Simulation summary

- calcite calcium carbonate (space group R-3c, #167): PW91 volume per atom 12.6 Å3/atom; vs measured: volume 12.27 Å³/atom (diffraction)
- CsI4KTe (space group P-1, #2): r2SCAN theoretical density 3.76 g/cm³, atomization energy per atom 2.31 eV per atom
- GeHg2Se4 (space group I-42m, #121): r²SCAN+rVV10 theoretical density 6.73 g/cm³, atomization energy per atom 2.60 eV per atom; vs measured: GeHg2Se4 (tetragonal, low-temperature modification, I-4): density 7.2 g/cm³ (calculated from X-ray cell)
- (010)-oriented InN4ScY2 surface (space group Cm, #8), 8.4 Å film: optB88-vdW surface electron affinity 2.51 eV
- Cr2O8Rb2Sr (space group R-3m, #166): r2SCAN volume per atom 15.9 Å3/atom
- PdCl2 (space group C2/m): HSE06 theoretical lowest direct bandgap 2.75 eV
- BKS3 (space group Cc, #9): r2SCAN magnetic moment per atom 0.00 μB/atom
- B2Ca3N4 (space group R-3, #148): r2SCAN total (electronic + ionic) dielectric constant 14.2
- Ag2AuSn (space group P-6m2, #187): r2SCAN lowest q = 0 optical phonon frequency ν_opt (minus sign if imaginary) 39.89 1/cm, 300 K electron mean free path 6.638 nm
- HfSi4Ti3 (space group Pm, #6), +0.75% shear strain between [100] and [010]: PBE density of states within about 0.4 eV of the Fermi energy 0.391 states/eV per atom
- LiN (space group Pmmm, #47): r2SCAN theoretical density 1.92 g/cm³, E_hull (compound itself excluded from the hull) -43 meV atom⁻¹, atomization energy per atom 3.57 eV per atom, electronic density of states at the Fermi level N(EF) 0.20 per eV per atom
- AgO (silver(I,III) oxide) (space group P4/mbm, #127): r²SCAN, from the optical spectrum plasma frequency ωp of the free electrons 3.00 eV
- Tl3PS4 (space group I-43m): r²SCAN, static, by perturbation theory static powder d_eff 15.70 pm/V, maximum static SHG coefficient for parallel polarizations 21.45 pm/V
- AsCaKO3 (space group P2_13, #198): a learned potential, at 300 K with vibrations, on a structure that the potential relaxed and DFT didn't MLIP atomic volume at 300 K with phonon contributions 17.98 Å3/atom
- AlB2N3 (space group I-4m2, #119), -0.8% biaxial strain in the (001) plane: revPBE volume per atom 7.4 Å3/atom
- HNb2Ru (space group I4/mcm, #140): anisotropic Eliashberg theory in PBEsol critical temperature within the anisotropic Migdal–Eliashberg formalism 11.5 K